Ba4PdSi3 (No. 25); DFT-r2SCAN (remark: metallic, and in good metals electrons carry most of the heat); bulk over shear modulus: 2.14; longitudinal sound speed: 3.20 km/s; transverse sound speed: 1.71 km/s; mean sound speed: 1.91 km/s; Debye temperature: 180 K; minimum lattice thermal conductivity: 0.37 W/(m K)
BaGa3LaO7 (No. 35); DFT-r2SCAN; shear modulus: 44.5 GPa; Young's modulus: 117 GPa; Poisson ratio: 0.31; density: 5.49 g/cm³; hydrostatic bulk modulus: 104 GPa; universal anisotropy index: 0.26
Cu2ZnO4 (I41/a); DFT-PBEsol (remark: doubtful); mean electron mass: 3.81 m_e
antiperovskite AuCa3N, uniaxially strained by +1.2% along [001]; r2SCAN+SOC; volume: 22.2 Å³/atom; vs lab value: unstrained AuCa3N (Pm-3m): volume 22.42 Å³/atom (diffraction)
As2CaRu (No. 129); DFT-r2SCAN; plasma frequency: 5.52 eV; rms Fermi velocity: 7.75 ×10⁵ m/s; resistivity times mean free path: 15.8 ×10⁻¹⁶ Ω m²; lowest plasma frequency: 0.66 eV; highest plasma frequency: 6.75 eV; resistivity times mean free path along best axis: 10.7 ×10⁻¹⁶ Ω m²
In4Pd2Y5 (No. 55), (110) facet, terminated by 2 In, with Pd beneath; DFT-r2SCAN; work function: 4.01 eV
B2Ni (No. 59); HISS (remark: without LO-TO splitting); top optical phonon: 964 cm-1
AgGaGeS4 (No. 82), at T = 300 K; DFT-r2SCAN; cubic forces at classical thermal displacements percent of harmonic: 18; four phonon percent of heat carrying phonons scattering: 16; tunnelling percent of conductivity: 3
C4Ti3V (No. 221); r2SCAN-L; energy of formation: -0.89 eV/atom
BInY3 (No. 221); DFT-r2SCAN; mean Bader charge (Y): 1.54 e; mean Bader charge (In): -2.24 e; mean Bader charge (B): -2.37 e
Bi4Te5Se (C2/m); r2SCAN+rVV10; volume: 35.0 Å³/atom
GaHf2Ni2Sb (No. 122); r2SCAN with spin–orbit coupling (remark: The undoped crystal's own electrons and holes change the coefficient by 10 μV/K or more up to 10¹⁹ per cm³ at 600 K and up to 10²⁰ at 900 K, and the second set's often at heavier doping and lower temperature too. Those values, of which some even have their sign reversed, hang on the gap, and on giving electrons and holes the same relaxation time. HSE06 gives these bands a gap of 0.50 eV); undoped conductivity over relaxation time (300 K): 0.00011 ×10¹⁸ per Ω m s; undoped conductivity over relaxation time (600 K): 0.063 ×10¹⁸ per Ω m s; undoped conductivity over relaxation time (900 K): 0.70 ×10¹⁸ per Ω m s
O2Sm2Te (No. 139); DFT-r2SCAN; mean electron mass: 2.90 m_e
Ge3PdPt4Sr2 (No. 115); DFT-r2SCAN; shear modulus: 16.2 GPa; Young's modulus: 46.3 GPa; Poisson ratio: 0.43; density: 10.8 g/cm³; hydrostatic bulk modulus: 107 GPa; universal anisotropy index: 2.9
DyICl2 (Cmcm); DFT-HSE06 (remark: 4f levels left out); calculated band gap: 3.45 eV
Au2HgSSe3Sn (No. 8); PET-OMAD-S (machine-learned potential); bulk modulus: 34 GPa
Fe5GaGeMn (No. 38), uniaxially strained by +1% along [010]; DFT-r2SCAN; calculated band gap: 0.00 eV
Ga7BN8 (Cm), C on N's site, site 4b at 0.08 0.28 0.53; DFT-HSE06; zero phonon line (electron capture at charge 0): 2.33 eV; relaxation energy (electron capture at charge 0): 0.67 eV; mean phonon energy (electron capture at charge 0): 70 meV; lower bound on the Huang Rhys factor (electron capture at charge 0): 9.6; classical barrier to nonradiative capture (electron capture at charge 0): 1.02 eV; emission peak if radiative (electron capture at charge 0): 1.66 eV
Cd4S3Te (No. 121), (103) facet; r2SCAN+rVV10; surface energy: 0.65 J/m2
GaAlN2 (I-42d), N on Al's site; r2SCAN with HSE06 band edges; transition level above valence band (+2/+1): 1.18 eV; transition level below conduction band (+2/+1): 3.05 eV; transition level above valence band (+1/0): 2.41 eV; transition level below conduction band (+1/0): 1.82 eV; transition level above valence band (0/-1): 2.62 eV; transition level below conduction band (0/-1): 1.61 eV
HfIr2Mg (No. 123); DFT-r2SCAN; width of hyperbolic range: 0.00 eV; mean interband ε2 from 800 to 2500 nm: 37
Mn3Nb2Sc (No. 123); DFT-r2SCAN; permittivity at 633 nm (ε1): 2.0; permittivity at 633 nm (ε2): 20
AgBiCa (No. 194); r2SCAN+rVV10; absorption of a small sphere in water (400 to 700 nm): 10 μm²/μm³; absorption of a small sphere in water (700 to 1350 nm): 1.8 μm²/μm³
Br3IrLa3 (No. 214); r2SCAN+rVV10; bulk modulus: 33 GPa